DFT results

Ta8SeS3 (space group I4mm) (at 12 GPa) was studied in rev-vdW-DF2, where its density of electronic states g(E) within roughly 0.4 eV on either side of the Fermi level equals 0.489 states/eV per atom. Within MS0, Fe2PtPdSiGe (space group P4mm) (1 + 1 superlattice) is found to have a density of electronic states g(E) within roughly 0.4 eV on either side of the Fermi level of 0.383 states/eV per atom, a degree of spin polarisation around E_F of -29.98 % and a maximum local spin moment of 2.055 μB. Sc2CrAuC (space group Cmmm) (spins 120° spiral) was studied in WC, where its density of electronic states g(E) within roughly 0.4 eV on either side of the Fermi level equals 0.683 states/eV per atom and its maximum local spin moment equals 2.072 μB. Within r²SCAN, Pd5Ag2Cu2Sn3 (space group Imm2) (-2.4% uniaxial strain along [001]) is found to have a density of electronic states g(E) within roughly 0.4 eV on either side of the Fermi level of 0.367 states/eV per atom, a total energy per atom referenced to zero strain of 1.052 meV atom⁻¹ and a stress along the uniaxial loading direction (positive for tension) of -0.745 GPa. Within HSE, Sr4Ir4AlSnSi2 (space group I4mm) is found to have a density of electronic states g(E) within roughly 0.4 eV on either side of the Fermi level of 0.435 states/eV per atom, an arithmetic mean of the Voigt and Reuss shear moduli of 32.23 GPa, an aggregate Young's modulus Y (VRH) of 75.55 GPa, a max. Γ phonon freq. (computed cell) of 373.1 cm^-1, a mixing energy relative to Sr2Ir2AlSi and Sr2Ir2SnSi in the P4mm structure of 2.915 meV atom⁻¹ and a VRH Poisson's ratio of 0.172. Within HSE, PaP2 (space group P4/nmm) is found to have a density of electronic states g(E) within roughly 0.4 eV on either side of the Fermi level of 0.374 states/eV per atom. VSi5C6 (space group P3m1) was studied in vdW-DF-cx, where its density of electronic states g(E) within roughly 0.4 eV on either side of the Fermi level equals 0.186 states/eV per atom, its degree of spin polarisation around E_F equals 18.32 % and its maximum local spin moment equals 0.637 μB. Sc4SiSe2S (space group Pmmm) was studied in LDA, where its density of electronic states g(E) within roughly 0.4 eV on either side of the Fermi level equals 0.423 states/eV per atom. La2AlNiO6 (space group C2/m) was studied in LDA, where its density of electronic states g(E) within roughly 0.4 eV on either side of the Fermi level equals 0.171 states/eV per atom, its degree of spin polarisation around E_F equals 56.16 % and its maximum local spin moment equals 0.708 μB. Manganese on the hafnium site (MnHf) in Hf2S (space group P63/mmc) (1 in 16) was studied in r2SCAN+rVV10, where its density of electronic states g(E) within roughly 0.4 eV on either side of the Fermi level equals 0.328 states/eV per atom, its degree of spin polarisation around E_F equals 3.22 %, its net spin magnetisation per cell equals 4.48 μB and its maximum local spin moment equals 4.125 μB. A neutral carbon vacancy (VC) (next to 3 Mo and 1 Si) in MoSi2C3 (space group P63mc) (48-atom cell) was studied in LDA, where its density of electronic states g(E) within roughly 0.4 eV on either side of the Fermi level equals 0.343 states/eV per atom. Within HSE, a neutral Hf vacancy (site 3 of 3) in Hf3ZrC2N2 (space group R3m) (32-atom cell) is found to have a density of electronic states g(E) within roughly 0.4 eV on either side of the Fermi level of 0.140 states/eV per atom. Sc3Co2Ga (space group P4/mmm) (no spin) was studied in BEEF-vdW, where its density of electronic states g(E) within roughly 0.4 eV on either side of the Fermi level equals 0.657 states/eV per atom and its E − E(FM start) equals 34.39 meV per Co atom. In2Ga5Bi7 (space group R3m) was studied in MS0, where its density of electronic states g(E) within roughly 0.4 eV on either side of the Fermi level equals 0.145 states/eV per atom. Ti3CrN4 (space group Pm-3m) was studied in BEEF-vdW, where its density of electronic states g(E) within roughly 0.4 eV on either side of the Fermi level equals 0.431 states/eV per atom, its degree of spin polarisation around E_F equals -2.23 %, its arithmetic mean of the Voigt and Reuss shear moduli equals 169.7 GPa, its aggregate Young's modulus Y (VRH) equals 418.0 GPa, its max. Γ phonon freq. (computed cell) equals 551.5 cm^-1 and its maximum local spin moment equals 2.360 μB. A neutral silicon vacancy (VSi) (site 2 of 4) in Si4C (space group C2/m) (30-atom cell) was studied in GGA-PBEsol, where its density of electronic states g(E) within roughly 0.4 eV on either side of the Fermi level equals 0.265 states/eV per atom. Ti2NbFe2Pd (space group I4/mmm) was studied in GGA-PBEsol, where its density of electronic states g(E) within roughly 0.4 eV on either side of the Fermi level equals 0.794 states/eV per atom, its arithmetic mean of the Voigt and Reuss shear moduli equals 80.81 GPa, its aggregate Young's modulus Y (VRH) equals 214.1 GPa, its max. Γ phonon freq. (computed cell) equals 335.6 cm^-1, its mixing energy relative to Ti3Fe2Pd and Nb3Fe2Pd in the P4/mmm structure equals -9.799 meV atom⁻¹ and its VRH Poisson's ratio equals 0.324. Within HSE12, Sc4Mn2Fe2Si3Ge (space group Pm) is found to have a density of electronic states g(E) within roughly 0.4 eV on either side of the Fermi level of 0.259 states/eV per atom, a degree of spin polarisation around E_F of -46.37 % and a maximum local spin moment of 4.050 μB. Neutral zirconium on the manganese site (ZrMn) in HfZrMnFe (space group F-43m) (32-atom cell) was studied in HSEsol, where its density of electronic states g(E) within roughly 0.4 eV on either side of the Fermi level equals 0.401 states/eV per atom, its degree of spin polarisation around E_F equals 11.47 %, its net spin magnetisation per cell equals 3.008 μB and its maximum local spin moment equals 0.966 μB. Within r²SCAN, L10 NiFe (space group P4/mmm) (-1.5% uniaxial strain along [100]) (remark: not the ground state) is found to have a density of electronic states g(E) within roughly 0.4 eV on either side of the Fermi level of 0.816 states/eV per atom, a degree of spin polarisation around E_F of -3.40 % and a maximum local spin moment of 2.924 μB. Experiment gives unstrained NiFe (alloy, Fm-3m) an ordered moment of 2.6 μB (for Fe, neutron diffuse scattering). MoBiO4 (space group Pnc2) was studied in r²SCAN (remark: doubtful: the average over energy may be far from the value at the Fermi level itself, and can even change the other way), where its density of electronic states g(E) within roughly 0.4 eV on either side of the Fermi level equals 0.156 states/eV per atom. Ba4CaAl5Sn (space group P-6m2) was studied in GGA-PBEsol (remark: doubtful), where its density of electronic states g(E) within roughly 0.4 eV on either side of the Fermi level equals 0.390 states/eV per atom. Within OFR2, MnTl12 (space group Im-3) is found to have a density of electronic states g(E) within roughly 0.4 eV on either side of the Fermi level of 0.558 states/eV per atom, a degree of spin polarisation around E_F of -12.08 % and a maximum local spin moment of 4.206 μB. Within r2SCAN+rVV10, TaWRu4In2 (space group R-3m) (2 + 2 superlattice) is found to have a density of electronic states g(E) within roughly 0.4 eV on either side of the Fermi level of 0.806 states/eV per atom. Within LDA, manganese on the molybdenum site (MnMo) (next to 6 Ge and 4 Si) in WMo2Ge3Si3 (space group Cm) (1 in 6) is found to have a density of electronic states g(E) within roughly 0.4 eV on either side of the Fermi level of 0.232 states/eV per atom, a degree of spin polarisation around E_F of 6.41 %, a net spin magnetisation per cell of 0.461 μB and a maximum local spin moment of 0.448 μB. Cerium on the hafnium site (CeHf) in HfSe3 (space group P21/m) (1 in 8) was studied in rVV10 (remark: doubtful: the average over energy may be far from the value at the Fermi level itself, and can even change the other way), where its density of electronic states g(E) within roughly 0.4 eV on either side of the Fermi level equals 0.223 states/eV per atom. Within HISS, indium on the scandium site (InSc) in Y4ScS4 (space group I4/m) (1 in 4) is found to have a density of electronic states g(E) within roughly 0.4 eV on either side of the Fermi level of 0.419 states/eV per atom. Within LDA, Zr2PdPt3Si4 (space group C222) is found to have a density of electronic states g(E) within roughly 0.4 eV on either side of the Fermi level of 0.552 states/eV per atom. Tellurium on the sulfur site (TeS) in CoSeS (space group P213) (1 in 8) was studied in LDA, where its density of electronic states g(E) within roughly 0.4 eV on either side of the Fermi level equals 0.739 states/eV per atom. Within HSE, PtIn2 (space group Fm-3m) is found to have a density of electronic states g(E) within roughly 0.4 eV on either side of the Fermi level of 0.328 states/eV per atom, an arithmetic mean of the Voigt and Reuss shear moduli of 32.36 GPa, an aggregate Young's modulus Y (VRH) of 88.08 GPa, a second-order elastic constant C11 of 145.0 GPa, a second-order elastic constant C12 of 85.68 GPa and a second-order elastic constant C44 of 34.29 GPa. Within LDA, Ba2AlTe4 (space group P21/m) (remark: doubtful) is found to have a density of electronic states g(E) within roughly 0.4 eV on either side of the Fermi level of 0.044 states/eV per atom. Within rSCAN, a neutral silver vacancy (VAg) (site 4 of 4) in Ag9Ga2Sn (space group P4/mmm) (24-atom cell) (remark: doubtful) is found to have a density of electronic states g(E) within roughly 0.4 eV on either side of the Fermi level of 0.345 states/eV per atom.